Computed values

Crystal; Space group; Case; Theory; Remark; Result; expt.
Bi(BF₄)F₂; P1, #1; -; r2SCAN meta-GGA; -; electronic permittivity 2.56; -
BeZnSn₂Sb₄; I4̄, #82; -; HSE06 hybrid DFT; -; calculated least direct gap 0.86 eV; -
α-MoB2; P6/mmm; at 20 GPa; PET-OMAD-S (machine-learned potential); -; bulk modulus 372 GPa; MoB2 (P6/mmm): bulk modulus = 317 GPa (powder, synchrotron XRD in a diamond anvil cell to 32.1 GPa)
Tl3VSe2S2; Fmm2; -; HSE06 hybrid DFT; -; calculated least direct gap 2.05 eV; -
Cs3KF4; Pm-3m; -; rSCAN; doubtful; hole mass (harmonic mean over directions) 1.797 m_e; -
Ti15N2; P-1; -; r2SCAN meta-GGA; -; calculated band gap 0.0 eV; -
CaCl2-type PtO₂; -; -; r²SCAN+rVV10; -; "density 11.84 g/cm³; energy above competing phases -195 meV/atom; cohesive energy 4.61 eV/atom"; PtO2 (phase not stated): density = 10200 kg/m³ (298 K)
Tl₂Cd₂Hf₃S₉; C2/m, #12; -; r²SCAN+rVV10; -; "density 6.73 g/cm³; energy above competing phases 69 meV/atom; cohesive energy 4.69 eV/atom"; -
GaSnO(BO₃); Pnma, #62; -; r2SCAN meta-GGA; -; electronic permittivity by r2SCAN 4.09; -
LiGa₂Al; P4/mmm, #123; -; anisotropic Eliashberg theory in PBEsol; -; superconducting temperature by anisotropic Eliashberg theory 1.7 K; -
Ca(N3)2; C2/m; -; r2SCAN meta-GGA; -; energy of formation -0.1 eV/atom; Ca(N3)2 (Fddd): formation enthalpy = 3.5 kcal/mol (298 K)
Cu₅Zn₂ (001) surface; C2/m, #12; 17.5 Å thick film; GGA-PBEsol; -; density of states within about 0.2 eV of the Fermi level 0.339 states/eV per atom; -